First-principles data

At the DFT-r2SCAN level, SrLu11Ir12 (P4/mmm) shows a volume of 18.9 Å³/atom.
At the PBE+D3(BJ) level, a two-dimensional (2D) nanosheet of InSb3Se3Te3 (#6) (thickness of 2 layers) shows a cleavage energy of 0.44 J/m2.
At the r2SCAN+rVV10, averaged at 300 K level, KCrSnSe4 (#6) shows a mean hole mass of 0.96 mₑ.
According to r2SCAN+U, Rb2Co2O5 (#166) has a calculated band gap of 1.71 eV.
At the r2SCAN+D3 level, bismuth selenoiodide (BiSeI) (#62) shows a density of 6.91 g/cm³ and an energy above competing phases of -15 meV/atom. Experimentally, it has a density of 7.16 g/cm³ (298 K, X-ray).
At the r2SCAN+U level, LuFeO2(OH)2 (Cc) shows a largest altermagnetic splitting of 0.26 eV, a mean altermagnetic splitting of 0.041 eV and a lead of the best altermagnetic order over the best other of 4.7 meV per magnetic atom.
According to DD-r2SCANH with spin-orbit coupling, KAu3S2 (#164) has a calculated band gap of 2.56 eV.
According to r2SCAN+rVV10, from the Fermi surface, Pd3Bi2S2 (#12) has a mean plasma frequency of 3.58 eV.
According to PET-OMat-S+D3(BJ) (machine-learned potential), a two-dimensional (2D) nanosheet of PbSiN2 (#156) (thickness of 3 layers) has a cleavage energy of 0.46 J/m2.
According to PET-OMAD-S (machine-learned potential), YSc3Sb4 (#221) has a bulk modulus of 69 GPa.
At the DFT-HSE06 level, rhodium(III) bromide (RhBr3) (#12) shows a calculated band gap of 2.51 eV.
According to DFT (LDA), KScO2 (R-3m) has a bulk modulus of 120 GPa.
At the PET-OMat-S (machine-learned potential) level, TaNbC (#156) shows a bulk modulus of 220 GPa.
At the DFT-HSE06 level, 2H beta-gallium selenide shows a calculated smallest direct gap of 1.711 eV. Measurements on it find a smallest direct gap of 1.97 eV (powder, diffuse reflectance).
According to HSE06+D3, CdGeTe2 (#166) has a net magnetic moment of 0.00 μB/atom.
According to r2SCAN+U, CoFeF6 (C2/m) has a volume of 13.0 Å³/atom.
At the DFT-PBE level, Sc3In (#225) shows a formation energy of -0.17 eV/atom.
At the r2SCAN+rVV10 level, barium pernitride (BaN2) (#139) shows a density of 5.05 g/cm³, a cohesive energy of 4.66 eV/atom and a states at Fermi level of 0.559 per eV per atom.
At the DFT-r2SCAN level, chalcopyrite NaPN2 (I-42d) shows a density of 3.16 g/cm³.
According to rev-vdW-DF2, ordered In0.5Al0.5Bi(11-20) surface (#166) (4.3 Å thin film) (remark: doubtful: the gap is so narrow that the bands may be crossed or inverted) has a calculated smallest direct gap of 0.449 eV.
At the DFT-HSE06 level, GaBAs2 (P-4m2) shows a calculated smallest direct gap of 1.338 eV.
According to DFT-r2SCAN, AgMg2AlS4 (#82) has a net magnetic moment of 0.00 μB/atom.
At the DFT-r2SCAN level, rubidium tetrafluoroborate (RbBF4) (#216) shows a density of 2.60 g/cm³, an energy above competing phases of 91 meV/atom and a cohesive energy of 4.91 eV/atom.
At the DFT-r2SCAN level, Sr2CaIrO6 (P21/c) shows a calculated least direct gap of 0.78 eV.